Simulation summary

* Ru3Nb [No. 194]: DFT-r2SCAN (remark: metallic, and in good metals electrons carry most of the heat) K/G 3.10, longitudinal wave velocity 6.02 km s⁻¹, transverse sound velocity 2.86 km s⁻¹, average sound velocity 3.21 km s⁻¹, Θ_D 392 K, κ_min 1.1 W/(m·K)
* krieselite (Al2GeO4F2), Ga-for-Ge substitution: r2SCAN with HSE06 band edges (remark: further charges may be stable) 0–0 transition energy for electron capture starting from charge state 0 4.15 eV, reorganization energy for electron capture by the q = 0 defect 1.58 eV, average phonon energy for electron capture in charge state 0 65 meV, lower limit of the Huang-Rhys parameter for electron capture at q = 0 24.3, classical barrier for electron capture by multiphonon emission at a center of charge 0 1.04 eV, peak emission energy E_em for electron capture at charge 0 (if radiative) 2.57 eV
* Ga2Au4Mg2Sr3 [No. 164], neutral vacancy on the Sr sublattice (12-fold site), 33-atom host supercell, chemical potentials taken from the elemental phases: DFT-r2SCAN formation energy 3.18 eV
* Co9ZnGa2 [P4/mmm], at 8 GPa: DFT-PBEsol mean atomic volume 10.6 Å³/atom
* Al5Sb3Se3 [No. 25]: r2SCAN-L computed band gap 1.05 eV
* Au4Cu2Li3 [C2/m]: DFT-r2SCAN mean nearest-neighbour (NN) distance of lithium for a coordination number of 12 2.757 Å
* copper(II) pyrovanadate (Cu2V2O7) [No. 2], absolute temperature 300 K: DFT-r2SCAN phonon thermal conductivity 2.9 W/(m·K), lattice contribution to thermal conductivity in the isotopically pure limit 2.9 W/(m·K), κ_lat (grain size 100 nm) 2.3 W/(m·K), lattice thermal diffusivity 1.1 mm²/s, C_V 2.53 MJ/(m³ K), anharmonic phonon line width in % of frequency (heat-capacity-weighted average) 3.0
* Cu2SiSSe2 (100) [No. 36], t_film = 17.0 Å: DFT-HSE06 computed band gap 2.30 eV
* ScAuSn [P63mc]: DFT-r2SCAN reflectivity for light of wavelength 450 nm 52 %, reflectivity for light of wavelength 550 nm 56 %, reflectivity for light of wavelength 633 nm 51 %, reflectivity for light of wavelength 650 nm 51 %
* MoZrN [No. 31]: DFT-r2SCAN electrical resistivity at 300 K 37.9 uOhm cm
* NaThSb2 [Pbcm]: DFT-r2SCAN charge-current spin polarization P_j (majority spin positive) 0.00 %, lowest Drude plasma frequency in any crystal direction 1.19 eV, maximum ω_p along any direction with the r2SCAN meta-GGA 4.63 eV, ρλ figure of merit 40.0 10⁻¹⁶ Ω m², ρ_0λ along the optimal transport axis 20.9 10⁻¹⁶ Ω m², ρλ along the worst axis 83.3 10⁻¹⁶ Ω m²
* GaMg2PN4 [No. 31], interstitial Ga, defect formation energy minimized over growth conditions: r2SCAN with HSE06 band edges (remark: further charges may be stable) formation energy for E_F in the middle of the band gap 5.77 eV
* KSbO2 [No. 15]: DFT-r2SCAN frequency ω of the strongest infrared-active mode 274 1/cm, infrared intensity I_IR of the strongest IR-active phonon 1161 km/mol, total IR intensity 2146 km/mol, highest polar LO phonon frequency 657 1/cm
* Sc9Al3O2 [P-3m1], Sn substituting for Al (site 1 of 2), 1 in 6: DFT-r2SCAN DOS within ~0.4 eV of E_F 0.861 states/eV per atom
* GaZnRhCr [No. 216]: DFT-r2SCAN mean atomic volume 13.7 Å³/atom
* Al3Y3Si2 [No. 63]: DFT-r2SCAN PDOS(E_F) of yttrium 4d orbitals per eV per atom of Y 0.67, PDOS(E_F) of aluminum 3p orbitals per eV per atom of Al 0.24, PDOS(E_F) of silicon 3p orbitals per eV per atom of Si 0.12
* YAG (Y3Al5O12) [Ia-3d]: r2SCAN+D3 formation enthalpy -3.62 eV per atom [measured: formation enthalpy -7177 kJ/mol (298 K, calorimetry)]
* TiRbTe2 [No. 15]: r2SCAN+rVV10 principal EFG component V_zz at the Rb site 0.85 ×10²¹ V/m², Rb quadrupolar asymmetry parameter η_Q 0.42, Rb NQCC (absolute value) 2.76 MHz, highest nuclear quadrupole resonance frequency of rubidium 1.42 MHz, principal EFG component V_zz at the Ti site -3.59 ×10²¹ V/m², Ti quadrupolar asymmetry parameter η_Q 0.23
* platinum(IV) sulfate (Pt(SO4)2) [No. 12], absolute temperature 300 K: r2SCAN+rVV10 median mean free path Λ of thermal energy carriers 19 nm, median v_g of heat-carrying phonons 2.6 km s⁻¹, median τ of heat-carrying phonons 6.4 ps
* Sn2GeTe3 [No. 164]: r2SCAN+rVV10 Bader volume averaged over Sn sites 25.3 Å^3, Bader volume averaged over Ge sites 20.9 Å^3, Bader volume averaged over Te sites 35.6 Å^3
* 4H-SiC [P63mc], at 7.5 GPa: Tersoff (force field) mean atomic volume 10.0 Å³/atom [measured: SiC (R3m) at ambient pressure: volume 10.35 Å³/atom (diffraction)]
* a-FeCoNb (atomic ratio Fe:Co:Nb = 53:36:11): DFT-r2SCAN (remark: a learned potential made the glass; some cells are partly ordered; this method failed its lab check) κ_ph at 300 K 0.90 W/(m·K)
* CdCuAgSiTe4 [No. 82], biaxially strained by +1% in the (110) plane: DFT-PBEsol (remark: without LO-TO splitting) maximum zone-center phonon frequency (no LO-TO splitting) 339 1/cm
* SnIn5Ru6 [No. 65]: DFT-r2SCAN mean atomic volume 16.5 Å³/atom